CaF2-type nickel disilicide
functional: r²SCAN
DOS near EF (about ±0.2 eV): 0.271 states/eV per atom
mean carrier speed at the Fermi energy: 6.651 10⁵ m/s
orientationally averaged unscreened plasma frequency: 5.350 eV
directionally averaged resistivity–mean free path product: 13.86 10⁻¹⁶ Ω m²
measured: plasma energy 4.6 eV

La2FeNiGa4 (space group Amm2), ε_biax = +3.6% in the (001) plane
functional: vdW-DF-C09
DOS near EF (about ±0.2 eV): 0.775 states/eV per atom
near-EF spin polarization: -4.68 %
maximum spin magnetic moment on a single atom: 2.089 Bohr magnetons

AlB2-type YB2 (space group P6/mmm), +1.5% biaxial strain in the (10-10) plane
functional: WC
DOS near EF (about ±0.2 eV): 0.339 states/eV per atom
mean carrier speed at the Fermi energy: 5.965 10⁵ m/s
energy relative to the unstrained structure: 6.679 meV per atom
average in-plane stress (tensile positive): 5.989 GPa

niobium
functional: optB86b-vdW
DOS near EF (about ±0.2 eV): 1.507 states/eV per atom
mean carrier speed at the Fermi energy: 5.654 10⁵ m/s
orientationally averaged unscreened plasma frequency: 9.371 eV
directionally averaged resistivity–mean free path product: 3.860 10⁻¹⁶ Ω m²
measured: plasma energy 7.21 eV (from infrared Drude fit, optical), product of resistivity and mean free path 3.72 10⁻¹⁶ Ω m² (the material constant of Mayadas et al.)

B2 TiRu (space group Pm-3m), ε_biax = +1% in the (001) plane
functional: PBE+rVV10L
DOS near EF (about ±0.2 eV): 0.272 states/eV per atom
mean carrier speed at the Fermi energy: 6.283 10⁵ m/s
orientationally averaged unscreened plasma frequency: 4.711 eV
intraband plasma energy for polarisation parallel to the basal plane: 4.697 eV
intraband plasma frequency ωp (E ∥ c): 4.740 eV
directionally averaged resistivity–mean free path product: 15.46 10⁻¹⁶ Ω m²

tetragonal yttrium dicarbide, uniaxial strain ∥ [001]: -2%
functional: r²SCAN
DOS near EF (about ±0.2 eV): 0.236 states/eV per atom
mean carrier speed at the Fermi energy: 9.915 10⁵ m/s
orientationally averaged unscreened plasma frequency: 7.115 eV
intraband plasma energy for polarisation parallel to the basal plane: 6.435 eV
intraband plasma frequency ωp (E ∥ c): 8.309 eV
directionally averaged resistivity–mean free path product: 10.44 10⁻¹⁶ Ω m²

ordered Hf0.5Zr0.5N (space group P4/mmm), constrained to the HfZrC2 lattice
functional: GGA-PBE
DOS near EF (about ±0.2 eV): 0.351 states/eV per atom
mean carrier speed at the Fermi energy: 9.143 10⁵ m/s

D022 titanium trialuminide
functional: GGA-PBE
DOS near EF (about ±0.2 eV): 0.442 states/eV per atom
mean carrier speed at the Fermi energy: 4.576 10⁵ m/s

InGaSbP3 (space group P3m1), constrained to the InGaAlP3 lattice
functional: DFT-LDA
DOS near EF (about ±0.2 eV): 0.521 states/eV per atom

rock-salt HfN (space group Fm-3m)
functional: GGA-PBE
DOS near EF (about ±0.2 eV): 0.312 states/eV per atom
mean carrier speed at the Fermi energy: 10.64 10⁵ m/s
orientationally averaged unscreened plasma frequency: 9.152 eV
directionally averaged resistivity–mean free path product: 6.611 10⁻¹⁶ Ω m²
measured: HfN (Fm-3m): plasma energy 8.09 eV (film, 295 K, Drude-Lorentz fit to published optical spectra)

YCd (space group Pm-3m)
functional: GGA-PBEsol
DOS near EF (about ±0.2 eV): 1.139 states/eV per atom
mean carrier speed at the Fermi energy: 3.072 10⁵ m/s
shear modulus (VRH average): 29.11 GPa
Hill Young's modulus EH: 75.84 GPa
C11: 83.40 GPa
C12: 54.46 GPa

CoCu (space group P63/mmc)
functional: GGA-PBEsol
DOS near EF (about ±0.2 eV): 0.996 states/eV per atom
mean carrier speed at the Fermi energy: 3.264 10⁵ m/s
near-EF spin polarization: -66.65 %
maximum spin magnetic moment on a single atom: 1.617 Bohr magnetons

NaAlSi (space group P4/nmm), ε_biax = +2% in the (001) plane
functional: r²SCAN
DOS near EF (about ±0.2 eV): 0.119 states/eV per atom
energy relative to the unstrained structure: 5.800 meV per atom
average in-plane stress (tensile positive): 2.116 GPa

AgAl3 (space group I4/mmm), on the lattice of CuAl3
functional: vdW-DF-cx
DOS near EF (about ±0.2 eV): 0.316 states/eV per atom
mean carrier speed at the Fermi energy: 13.08 10⁵ m/s

Zr3Si(100) surface (space group P42/n), t_film = 10.9 Å
functional: r²SCAN
DOS near EF (about ±0.2 eV): 1.020 states/eV per atom

HfNbCN (space group P3m1)
functional: r²SCAN
DOS near EF (about ±0.2 eV): 0.149 states/eV per atom

α-titanium (space group P63/mmc)
functional: GGA-PBE
DOS near EF (about ±0.2 eV): 1.102 states/eV per atom
mean carrier speed at the Fermi energy: 2.703 10⁵ m/s

CuY (space group Pm-3m)
functional: GGA-PBEsol
DOS near EF (about ±0.2 eV): 0.581 states/eV per atom
mean carrier speed at the Fermi energy: 5.833 10⁵ m/s
orientationally averaged unscreened plasma frequency: 5.223 eV
directionally averaged resistivity–mean free path product: 11.14 10⁻¹⁶ Ω m²

HfSTe, sheet
functional: rSCAN
DOS near EF (about ±0.2 eV): 0.144 states/eV per atom

perovskite-type YRh3B, constrained to the LaRh3B lattice
functional: GGA-PBEsol
DOS near EF (about ±0.2 eV): 0.734 states/eV per atom

hexagonal Ag2O (space group P-3m1)
functional: GGA-PBEsol
DOS near EF (about ±0.2 eV): 0.630 states/eV per atom
mean carrier speed at the Fermi energy: 3.842 10⁵ m/s
shear modulus (VRH average): 28.83 GPa
Hill Young's modulus EH: 80.32 GPa
C11: 149.4 GPa
C12: 87.28 GPa

WSi3C4 (space group P3m1)
functional: rSCAN
DOS near EF (about ±0.2 eV): 0.216 states/eV per atom

gallium (space group Cmce), uniaxial strain ∥ [100]: +1%
functional: revPBE+D3(BJ)
DOS near EF (about ±0.2 eV): 0.217 states/eV per atom
mean carrier speed at the Fermi energy: 7.963 10⁵ m/s
σ_uniaxial (tensile > 0): 0.423 GPa

L12 NbRh3, constrained to the HfRh3 lattice
functional: r²SCAN
DOS near EF (about ±0.2 eV): 0.560 states/eV per atom
mean carrier speed at the Fermi energy: 5.272 10⁵ m/s